Reported measurements

compound, source, cell volume V [Å³]
"H2C6Br2ClF (P21/c, 48 atoms per cell, 173 K, diffraction)", measured, 758